First-principles data

With PBEsol, we obtain for CuHfZr (I4mm) an average DOS within approximately ±0.2 eV of the Fermi level of 0.549 states/eV per atom, a mean Fermi speed of 3.966 10⁵ m/s and a relative total energy (P4/nmm phase taken as zero) of -2.94 meV per atom.
Calculations on Cu8Ag (I4/mmm) ((001)-plane biaxial strain: +0.8%) with r²SCAN (remark: doubtful: the k-mesh, or the interpolation on it, may be too coarse) yield an average DOS within approximately ±0.2 eV of the Fermi level of 0.286 states/eV per atom.
With HSE06, we obtain for Ir2RuW (P4/mmm) (fixed WRuNi2 cell) an average DOS within approximately ±0.2 eV of the Fermi level of 0.277 states/eV per atom and a mean Fermi speed of 8.155 10⁵ m/s.
Calculations on SrMgZnGa2 (I-4m2) (at 1 GPa) with vdW-DF3-opt1 yield an average DOS within approximately ±0.2 eV of the Fermi level of 0.416 states/eV per atom.
Calculations on Ti6C (P-31m) with MS0 yield an average DOS within approximately ±0.2 eV of the Fermi level of 0.630 states/eV per atom.
With HSE06, we obtain for Sn2NbS3Se3 (R3) (at 4 gigapascals) (remark: doubtful: the average over energy may be far from the value at the Fermi level itself, and can even change the other way) an average DOS within approximately ±0.2 eV of the Fermi level of 0.175 states/eV per atom.
With r²SCAN, we obtain for BaCu2GaGe (I-4m2) an average DOS within approximately ±0.2 eV of the Fermi level of 0.484 states/eV per atom, a directionally averaged bare plasma frequency of 5.137 eV, an intraband plasma energy for polarisation parallel to the basal plane of 5.850 eV, a c-axis Drude plasma frequency of 3.274 eV, a direction-averaged ρλ of 13.34 10⁻¹⁶ Ω m² and a basal-plane ρλ of 10.42 10⁻¹⁶ Ω m².
In experiments on SnPtMn (F-43m), the ordered moment is 3.52 μB (cubic half-Heusler, for Mn, 2 K, powder neutron diffraction). With HSE06, we obtain for C1b SnPtMn an average DOS within approximately ±0.2 eV of the Fermi level of 0.441 states/eV per atom, a spin polarization ratio near the Fermi energy of -20.06 % and a highest spin moment of any atom of 4.332 μ_B.